First-principles data

Task: estimate the DFT (r2SCAN) result for Ag4Sb (space group I4/m).
Answer: DOS at E<sub>F</sub> 0.29 per eV per atom

Q: What does DFT (PBEsol) give for Sc<sub>2</sub>Ge<sub>2</sub>Se<sub>7</sub> (space group C2/m)?
A: The DOS within ~0.4 eV of E<sub>F</sub> is 0.234 states/eV per atom, the arithmetic mean of the Voigt and Reuss shear moduli is 17.97 GPa, the VRH Young's modulus is 47.16 GPa, the Hill-averaged Poisson ratio is 0.312, the v<sub>L</sub> (polycrystal) is 3.819 km s⁻¹ and the isotropic aggregate V<sub>S</sub> is 1.997 km s⁻¹.

Q: What does hybrid DFT (HSE06) give for Ga vacancy in AgCd2GaS4 (space group I-42m) (remark: further charges may be stable)?
A: The ε(+/3+) − E<sub>v</sub> is 0.47 eV, the E<sub>c</sub> − ε(+/3+) is 1.63 eV, the ε(-/+) − E<sub>v</sub> is 1.00 eV, the E<sub>c</sub> − ε(-/+) is 1.10 eV, the ε(3-/-) − E<sub>v</sub> is 1.91 eV and the E<sub>c</sub> − ε(3-/-) is 0.19 eV.

Q: What does hybrid DFT (HSE06) give for Sc<sub>3</sub>Hf<sub>2</sub>Pt<sub>2</sub>Au<sub>3</sub>Sn<sub>5</sub> (space group Imm2)?
A: The calculated E<sub>gap</sub> is 0.63 eV.

Task: estimate the hybrid DFT (HSE06) result for the hafnium iron arsenide HfFeAs (space group P-62m) (remark: not the ground state; doubtful).
Answer: ΔH<sub>f</sub> -0.65 eV atom⁻¹

When BaZn(CN2)2 (Pbca) is measured, the volume is 15.29 Å³/atom (293 K, diffraction).
Q: What does DFT (r2SCAN) give for BaZn(CN<sub>2</sub>)<sub>2</sub> (space group Pbca)?
A: The atomic volume is 15.3 Å³/atom.

Q: What does DFT (r2SCAN) give for Y<sub>2</sub>PtGeSi (space group C2/m)?
A: The stiffness matrix element C<sub>11</sub> is 192 GPa, the stiffness matrix element C<sub>12</sub> is 80.2 GPa, the stiffness matrix element C<sub>13</sub> is 64.8 GPa, the stiffness matrix element C<sub>22</sub> is 197 GPa, the stiffness matrix element C<sub>23</sub> is 55.3 GPa and the stiffness matrix element C<sub>33</sub> is 163 GPa.

Q: What does DFT (r2SCAN) give for Ti<sub>2</sub>MnCoRh<sub>2</sub>Ga<sub>2</sub> (space group P-4m2)?
A: The unscreened plasma energy of the conduction electrons is 2.58 eV, the lowest plasmon excitation energy is 15.48 eV, the solar-weighted absorptance of an optically thick sample is 49 %, the T<sub>lum</sub> (film thickness 10 nm) is 20 %, the spectral width of the hyperbolic regime is 0.00 eV and the mean imaginary part of the interband dielectric function from 800 to 2500 nm is 28.

Q: What does r2SCAN+rVV10 give for Hf2WSe2Te4 (space group P3m1)?
A: The wavenumber of the lowest-lying optical phonon at the Brillouin zone centre (negative if imaginary) is 18.51 cm⁻¹.

Task: estimate the DFT (r2SCAN) result for Ca4AgAu3 (space group Pmm2).
Answer: D(E<sub>F</sub>) with spin-orbit interaction 0.61 per eV per atom

Q: What does DFT (r2SCAN) give for the lithium uranium titanium sulfide Li<sub>4</sub>U<sub>3</sub>TiS<sub>8</sub> (space group R-3m)?
A: The D(E<sub>F</sub>) with spin-orbit interaction is 0.23 per eV per atom.

Task: estimate the DFT (r2SCAN) result for KEu(SO<sub>4</sub>)<sub>2</sub>·H<sub>2</sub>O (space group P2<sub>1</sub>/c).
Answer: depth of the opposite-spin VBM below the overall VBM 0.14 eV and conduction band edge splitting ΔE<sub>c</sub> between spin channels 3.95 eV

Task: estimate the DFT (r2SCAN) result for hexagonal barium chromium ruthenium oxide (Ba2CrRuO6) (space group P-6m2).
Answer: magnetic moment 0.00 μB/atom

Q: What does r2SCAN+U+rVV10 give for VBr2 (space group R-3m)?
A: The size of the Br NMR quadrupolar coupling C<sub>Q</sub> is 20.9 MHz and the highest Br NQR frequency is 10.6 MHz.

Q: What does r2SCAN+rVV10 give for the rubidium americium telluride RbAmTe<sub>4</sub> (space group P4/nbm)?
A: The E<sub>F</sub>-referenced center of mass of the occupied Te 5s partial DOS is -10.82 eV, the Te 5p orbital occupancy per atom is 4.3 and the E<sub>F</sub>-referenced center of mass of the occupied Te 5p partial DOS is -2.37 eV.

Q: What does r2SCAN+rVV10 give for C<sub>15</sub>H<sub>13</sub>N<sub>3</sub> (space group P-1)?
A: The stiffness matrix element C<sub>24</sub> is -2.6 GPa, the stiffness matrix element C<sub>25</sub> is 2.3 GPa, the stiffness matrix element C<sub>26</sub> is -1.5 GPa, the stiffness matrix element C<sub>34</sub> is -2.6 GPa, the stiffness matrix element C<sub>35</sub> is -0.3 GPa and the stiffness matrix element C<sub>36</sub> is 0.7 GPa.

Task: estimate the HSE06+D3(BJ) result for a neutral selenium-on-sulfur antisite defect (next to 1 Ta and 2 W) in TaW<sub>3</sub>S<sub>4</sub>Se<sub>4</sub> (space group Imm2) (calculated in a cell of 24 atoms).
Answer: DOS within ~0.4 eV of E<sub>F</sub> 0.195 states/eV per atom

Task: estimate the r2SCAN+rVV10 result for the manganese tantalum selenide MnTaSe<sub>4</sub> (space group P2/m).
Answer: ρλ along the worst axis 126 ×10⁻¹⁶ Ω m² and transport spin polarization P<sub>t</sub> 55 %

Task: estimate the PBEsol+DMFT result for antimony incorporated on the copper sublattice (site 1 of 2) in copper platinum fluoride CuPtF<sub>6</sub> (space group P-1) (substitution level 1/6).
Answer: largest persistent d-electron local moment in the paramagnet 0.942 Bohr magnetons and largest unscreened (instantaneous) d-shell local moment 0.991 Bohr magnetons

Task: estimate the r2SCAN+U result for the potassium manganese aluminum oxide KMnAlO<sub>4</sub> (space group P2/m).
Answer: spacing between the uppermost valence band and the next one of like spin 0.01 eV

Task: estimate the hybrid DFT (HSE06) result for AgTi<sub>4</sub>(PO<sub>4</sub>)<sub>6</sub> (space group P-1).
Answer: largest absolute integrated magnetization in any Ag atomic sphere 0.53 Bohr magnetons

Task: estimate the r2SCAN + SOC result for MgMnPt2 (space group P4/mmm).
Answer: magnetocrystalline anisotropy constant -3.18 MJ/m³ and magnetic anisotropy energy (MAE) -1.2 meV per magnetic atom

Task: estimate the r2SCAN+SOC result for TiTaMo<sub>2</sub> intermetallic (space group Pmmm).
Answer: atomic volume 16.3 Å³/atom

Task: estimate the DFT (r2SCAN) result for Mg2Au (space group I4/mcm).
Answer: modulus of rigidity 24 GPa and E-modulus 64 GPa

Q: What does DFT (r2SCAN) give for crystalline ScTaN2 on amorphous HfO2 with 7 O/nm² between them (remark: a learned potential made the glass; this method failed its lab check)?
A: The Φ<sub>m</sub>,eff is 4.632 eV.

Task: estimate the DFT (r2SCAN) result for cubic perovskite BaMoO<sub>3</sub> (space group Pm-3m).
Answer: atomic volume 13.3 Å³/atom

Q: What does DFT (r2SCAN) give for Sc3InN2 (space group P63/mmc)?
A: The unscreened plasma energy of the conduction electrons is 4.12 eV, the minimum unscreened plasma energy over polarizations is 1.19 eV, the lowest plasmon excitation energy is 13.13 eV, the plasmonic figure of merit −ε′/ε″ at 633 nm is 0.06, the solar-weighted absorptance of an optically thick sample is 49 % and the T<sub>lum</sub> (film thickness 10 nm) is 39 %.

Q: What does r2SCAN+rVV10 give for K3Pb2Cl8 (space group P-1)?
A: The centroid of the occupied Cl 3p PDOS (E<sub>VBM</sub> = 0) is -1.84 eV.

Q: What does DFT (r2SCAN) give for triclinic zinc molybdate?
A: The Zn 3d orbital occupancy per atom is 9.9, the centroid of the occupied Zn 3d PDOS (E<sub>VBM</sub> = 0) is -3.84 eV, the Mo 4d orbital occupancy per atom is 3.4, the centroid of the occupied Mo 4d PDOS (E<sub>VBM</sub> = 0) is -3.80 eV, the O 2p orbital occupancy per atom is 4.9 and the centroid of the occupied O 2p PDOS (E<sub>VBM</sub> = 0) is -2.30 eV.

Task: estimate the DFT (r2SCAN) result for Y2Ni3CuSi4 (space group P-4m2).
Answer: Y 4d orbital occupancy per atom 2.3, E<sub>F</sub>-referenced center of mass of the occupied Y 4d partial DOS -2.89 eV, Ni 3d orbital occupancy per atom 8.9, E<sub>F</sub>-referenced center of mass of the occupied Ni 3d partial DOS -2.44 eV, Cu 3d orbital occupancy per atom 9.7 and E<sub>F</sub>-referenced center of mass of the occupied Cu 3d partial DOS -3.81 eV

Task: estimate the DFT (r2SCAN) result for NbV2Fe3 (space group P4/mmm).
Answer: relative change in magnetic moment per unit volumetric strain, (dM/M)/(dV/V) 2.57 and modulus of hydrostatic compression 131 GPa

Task: estimate the DFT (r2SCAN) result for the zirconium iron silicide Zr<sub>3</sub>Fe<sub>4</sub>Si<sub>4</sub> (space group Immm) (remark: metallic, and in good metals electrons carry most of the heat).
Answer: K/G 1.58, longitudinal elastic wave velocity (v<sub>l</sub>) 6.70 km s⁻¹, shear-wave speed c<sub>s</sub> 3.92 km s⁻¹, mean sound velocity v<sub>m</sub> 4.35 km s⁻¹, characteristic Debye temperature Θ 528 K and minimum lattice contribution to the thermal conductivity 1.3 W/m·K